Task: estimate the GGA-PBEsol result for HfSiS4 [I41/amd].
Answer: single-crystal elastic constant C13 63.89 GPa, single-crystal elastic constant C33 242.3 GPa, single-crystal elastic constant C44 50.21 GPa, Poisson's ratio (Voigt–Reuss–Hill average) 0.292, longitudinal sound speed in the polycrystalline material 5.866 km s⁻¹ and shear sound speed (polycrystalline) 3.181 km s⁻¹

Task: estimate the PBE+D3(BJ) result for berndtite (SnS2) [P-3m1].
Answer: single-crystal elastic constant C13 14.42 GPa, single-crystal elastic constant C33 31.12 GPa, single-crystal elastic constant C44 11.53 GPa and Poisson's ratio (Voigt–Reuss–Hill average) 0.236
When it is measured, the C33 is 39 GPa (2H (also labelled 1T), trigonal berndtite, single crystal, 295 K, rho*v_L^2 from time-domain Brillouin scattering velocity).

Task: estimate the GGA-PBEsol result for SnGe2SeTe2 [P3m1].
Answer: single-crystal elastic constant C13 28.89 GPa, single-crystal elastic constant C33 56.00 GPa, single-crystal elastic constant C44 40.06 GPa, Poisson's ratio (Voigt–Reuss–Hill average) 0.221, longitudinal sound speed in the polycrystalline material 3.690 km s⁻¹ and shear sound speed (polycrystalline) 2.210 km s⁻¹

Task: estimate the GGA-PBEsol result for InPS4 [I-4].
Answer: single-crystal elastic constant C13 19.33 GPa, single-crystal elastic constant C33 32.82 GPa, single-crystal elastic constant C44 18.85 GPa, Poisson's ratio (Voigt–Reuss–Hill average) 0.250, longitudinal sound speed in the polycrystalline material 3.450 km s⁻¹ and shear sound speed (polycrystalline) 1.993 km s⁻¹
Experimentally, it has a C13 of 23.8 GPa (Brillouin scattering), a C33 of 40.56 GPa (Brillouin scattering) and a C44 of 22.8 GPa (Brillouin scattering).

Q: What does GGA-PBEsol give for TiNbRu2 [P4/mmm]?
A: The single-crystal elastic constant C13 is 194.8 GPa, the single-crystal elastic constant C33 is 341.0 GPa, the single-crystal elastic constant C44 is 92.02 GPa, the free-carrier plasma energy averaged over all directions is 4.840 eV, the in-plane Drude plasma frequency is 5.178 eV and the Drude ħω_p (c-axis component) is 4.080 eV.

Q: What does GGA-PBEsol give for WMoGe [R3m]?
A: The single-crystal elastic constant C13 is 161.8 GPa, the single-crystal elastic constant C33 is 389.3 GPa, the single-crystal elastic constant C44 is 37.89 GPa, the free-carrier plasma energy averaged over all directions is 3.826 eV, the in-plane Drude plasma frequency is 4.063 eV and the Drude ħω_p (c-axis component) is 3.302 eV.

Q: What does LDA give for LiBaAs [P63/mmc]?
A: The single-crystal elastic constant C13 is 26.89 GPa, the single-crystal elastic constant C33 is 63.34 GPa, the single-crystal elastic constant C44 is 33.81 GPa, the Poisson's ratio (Voigt–Reuss–Hill average) is 0.207, the longitudinal sound speed in the polycrystalline material is 4.209 km s⁻¹ and the shear sound speed (polycrystalline) is 2.559 km s⁻¹.

Q: What does GGA-PBEsol give for AgNCO [R3m]?
A: The single-crystal elastic constant C13 is 29.11 GPa, the single-crystal elastic constant C33 is 70.14 GPa, the single-crystal elastic constant C44 is 1.94 GPa, the Poisson's ratio (Voigt–Reuss–Hill average) is 0.445, the longitudinal sound speed in the polycrystalline material is 2.875 km s⁻¹ and the shear sound speed (polycrystalline) is 0.908 km s⁻¹.